Computed values

[DFT (r2SCAN)] tetragonal Ru₂ThGe₂ (#139): volume = 18 Å³/atom
[DFT (r2SCAN)] tetragonal Ag₂RaGeS₄ (#121): volume = 24 Å³/atom
[DFT (r2SCAN)] rhombohedral InRu₄Hf₃ (#166): volume = 17 Å³/atom
[BEEF-vdW] monoclinic V₂WTaC₄ (#12): volume = 10 Å³/atom
[r²SCAN+rVV10] monoclinic InK₃Rb₂Br₆ (#12): volume = 37 Å³/atom
[DFT (r2SCAN)] tetragonal AlSr₂HO₃ (#107): volume = 13 Å³/atom
[r²SCAN+rVV10] monoclinic KSbSeS (#5): volume = 31 Å³/atom
[DFT (r2SCAN)] tetragonal PtSrN (#131): volume = 19 Å³/atom
[r²SCAN+rVV10] C12H44Cl12In2N6O4 (P-1): volume = 11 Å³/atom
[DFT (r2SCAN)] monoclinic CoV₂Hf (#8): volume = 15 Å³/atom
[DFT (PBEsol)] hexagonal CuO (#186): volume = 11 Å³/atom; vs lab value: CuO (C2/c): volume = 10.13 Å³/atom (diffraction)
[DFT (r2SCAN)] orthorhombic Pd₃BiO₆ (#65): volume = 12 Å³/atom
[DFT (r2SCAN)] Bi4O5Br2 (P21): volume = 20 Å³/atom; vs lab value: volume = 19.79 Å³/atom (diffraction)
[DFT (r2SCAN)] orthorhombic CsC (#71): volume = 36 Å³/atom
[DFT (r2SCAN)] monoclinic CoSc₅ (#12): volume = 22 Å³/atom
[PET-OMAD-S (machine-learned potential)] orthorhombic Al₃NP₂ (#44): volume = 16 Å³/atom